Benchmark for TlNi2S2 (I4/mmm)

Band gap
- calculated, GGA-PBEsol: 0.00 eV
- calculated, r2SCAN+rVV10: 0.00 eV
- calculated, rev-vdW-DF2: 0.00 eV
- calculated, r²SCAN: 0.00 eV
- calculated, GGA-PBE: 0.00 eV
- calculated, vdW-DF-cx: 0.00 eV
- calculated, LDA: 0.00 eV
- calculated, HSE06: 0.00 eV
- calculated, SCAN: 0.00 eV
- measured: 0 eV (ThCr2Si2-type tetragonal, metallic, no gap)

Debye temperature
- calculated, GGA-PBEsol: 213.8 K
- calculated, PET-OMAD-S (machine-learned potential): 170 K
- measured: 197 K (ThCr2Si2-type tetragonal, single crystal, calorimetric, specific heat at 1 T)

Lattice constant a
- calculated, GGA-PBEsol: 3.717 Å
- calculated, r²SCAN: 3.769 Å
- calculated, GGA-PBE: 3.807 Å
- measured: 3.79 Å (ThCr2Si2-type tetragonal, 300 K, powder XRD)
- measured: 3.792 Å (X-ray diffraction)